Simulation summary

- Mn₂SiO₃(OH)₂·H₂O (Pca2₁): r2SCAN+U+rVV10 3d-projected electron count per Mn site in the occupied bands 5.2, centroid of the occupied Mn 3d PDOS (E_VBM = 0) -2.34 eV, 1s-projected electron count per H site in the occupied bands 0.3, centroid of the occupied H 1s PDOS (E_VBM = 0) -8.04 eV, 3p-projected electron count per Si site in the occupied bands 0.9, centroid of the occupied Si 3p PDOS (E_VBM = 0) -6.36 eV
- RhPt₂Au (R3̄m): DFT-r2SCAN EFG asymmetry parameter η at the Rh site 0.00
- Ti₄As₅ (I4/m): DFT-PBEsol elastic tensor component C33 253.0 GPa, elastic tensor component C44 35.52 GPa, Poisson's ratio (Hill) 0.268, longitudinal wave speed cL in a polycrystal 5.412 km/s, S-wave velocity of the polycrystalline material 3.049 km/s, Debye characteristic temperature from elastic data 386.6 K
- wurtzite AlN (P63mc), C on N's site next to Ge on Al's site: DFT-HSE06 binding energy of the complex (EF = Ev + Eg/2, positive = bound) 1.44 eV, binding energy of the complex (n-type limit, EF = Ec, positive = bound) 0.16 eV, binding energy of the complex (neutral pair from neutral constituents, positive = bound) 5.00 eV
- CoNi (P3̄m1), u: 4.0, double counting: fixed, bands: pbesol, kelvin: 600: PBEsol+DMFT at 600 K with U = 4 eV and a fixed double counting magnetic-ion share of the DMFT DOS at the gap edge where that share is smaller (0 if gapless or if a wide band sets the gap) 0.00 %
- ZrCuSiAs-type LaMnAsO (P4/nmm): r2SCAN shifted to the HSE06 gap long-wavelength refractive index 2.89, ε∞ 8.38, n(589 nm) 3.27, static electronic birefringence 0.277, Δn at 589 nm 0.275, lowest photon energy with direct absorption coefficient α_dir ≥ 1 μm⁻¹ 1.77 eV; vs lab value: electronic permittivity 8 (tetragonal, ceramic, 294 K, spectroscopic ellipsometry)
- Pd₃AuBi₆Sb₂ (R3̄): r2SCAN+rVV10 volume per atom 25 Å^3/atom
- La₃Co₂ (R3̄c): DFT-r2SCAN unscreened free-carrier plasma energy ħω_p 2.53 eV, smallest eigenvalue of the unscreened plasma frequency tensor 2.44 eV, energy of the lowest plasmon mode 10.00 eV, LSPR quality factor −ε′/ε″ (λ = 633 nm) 0.00, solar absorptivity of the opaque material 39 %, visible light transmittance of a 10 nm film 17 %
- CoPd₂ (Immm): DFT-r2SCAN intensity reflection coefficient at 450 nm 63 %, intensity reflection coefficient at 550 nm 67 %, intensity reflection coefficient at 633 nm 68 %, intensity reflection coefficient at 650 nm 68 %
- chalcopyrite CdGeP₂, -3% (110) biaxial strain, out-of-plane dimension fixed: DFT-PBEsol softest optical mode frequency at q = 0 (negative if unstable) 49.84 cm⁻¹
- Ba₃SrMg₂Si₄O₁₄ (Cm), holes in the valence band: r2SCAN with spin–orbit coupling (remark: The holes are so heavy that they may hop rather than move in bands, which the calculation assumes) maximum S²σ/τ at 300 K 9.1 ×10¹⁰ W/(m K² s), maximum S²σ/τ at 600 K 11 ×10¹⁰ W/(m K² s), maximum S²σ/τ at 900 K 11 ×10¹⁰ W/(m K² s)
- NbWZn₄ (F4̄3m): DFT-r2SCAN absorption cross section per particle volume (C_abs/V) for a small sphere immersed in water, 400 to 700 nm 11 μm²/μm³, absorption cross section per particle volume (C_abs/V) for a small sphere immersed in water, 700 to 1350 nm 4.6 μm²/μm³
- YAgSnTe₃ (P2₁/m): r2SCAN+rVV10 conduction-band effective mass 0.37 m_e
- Sr₂AmOsO₆ (P2₁/c): DFT-r2SCAN density of states at the Fermi level with spin-orbit coupling 0.18 per eV per atom
- Hf2Zr3VN6 (P-62m): HSEsol N(E) within ~0.4 eV of EF 0.211 states/eV per atom, DOS spin polarization near EF 4.83 %, maximum spin magnetic moment on a single atom 1.495 μB
- Y₃Ir₂PdIn₃ (P6̄2m): DFT-r2SCAN (remark: metallic, and in good metals electrons carry most of the heat) bulk/shear modulus ratio 3.06, longitudinal wave speed cL 4.09 km/s, sound velocity vT (shear mode) 1.95 km/s, mean sound velocity vm 2.20 km/s, θ_Debye 236 K, minimum lattice thermal conductivity 0.58 W/mK